Simulation summary

Compound	Symmetry	Theory	Remark	Result	observed
potassium tantalum fluoride (KTaF6)	P4_2/mcm	DFT-r2SCAN	-	E above hull 0.0 meV atom⁻¹; cohesive energy 5.27 eV/atom; calculated density 4.14 g/cm^3; formation energy E_f calculated with spin–orbit coupling (SOC) -3.511 eV/atom	-
Nb2SbO7F	Cmmm	DFT-r2SCAN	-	E above hull 0.0 meV atom⁻¹; cohesive energy 5.81 eV/atom; calculated density 5.52 g/cm^3; formation energy E_f calculated with spin–orbit coupling (SOC) -2.518 eV/atom	-
KVO2(SO4)	P2_12_12_1	DFT-r2SCAN	-	E above hull 0.0 meV atom⁻¹; cohesive energy 4.92 eV/atom; calculated density 2.89 g/cm^3	-
NaB6C6N12H30I	R-3	r²SCAN+rVV10	-	E above hull 295 meV atom⁻¹; cohesive energy 4.11 eV/atom; calculated density 1.45 g/cm^3; formation energy E_f calculated with spin–orbit coupling (SOC) -0.284 eV/atom	-
PtAu2F8	P21/c	DFT-r2SCAN	-	E above hull 56 meV atom⁻¹; cohesive energy 2.96 eV/atom; calculated density 8.19 g/cm^3; formation energy E_f calculated with spin–orbit coupling (SOC) -1.198 eV/atom	-
SrCu2S2	Fddd	DFT-r2SCAN	-	E above hull 82 meV atom⁻¹; cohesive energy 4.14 eV/atom; calculated density 4.90 g/cm^3	-
rubidium cerium oxide (Rb2Ce3O6)	C2/m	r²SCAN+U	One compound that might be among its lowest competing phases, Ce16O27 (from the Materials Project, space group P1, with 86 atoms in its primitive cell), went uncalculated, so the energy above the hull may be too low	E above hull 32 meV atom⁻¹	-
CaSiO3	C2/m	DFT-r2SCAN	-	E above hull 32 meV atom⁻¹; cohesive energy 6.30 eV/atom; calculated density 3.18 g/cm^3	CaSiO3 (phase not stated): density 2.92 g/cm³
BaAgTeBr	P4/nmm	r²SCAN+rVV10	-	E above hull 44 meV atom⁻¹; cohesive energy 3.83 eV/atom; calculated density 6.23 g/cm^3; formation energy E_f calculated with spin–orbit coupling (SOC) -1.482 eV/atom	-
potassium manganese zirconium sulfide (K2MnZr2S6)	C2/m	r²SCAN+rVV10	-	E above hull 0.0 meV atom⁻¹; cohesive energy 4.92 eV/atom; calculated density 3.15 g/cm^3	-
InGa2N3	Cc	DFT-r2SCAN	-	E above hull 37 meV atom⁻¹; cohesive energy 4.17 eV/atom; calculated density 6.49 g/cm^3	-
Ba2La2Cu2Ti2O11	P4/mmm	DFT-r2SCAN	-	E above hull 0.0 meV atom⁻¹; cohesive energy 6.13 eV/atom; calculated density 6.44 g/cm^3	-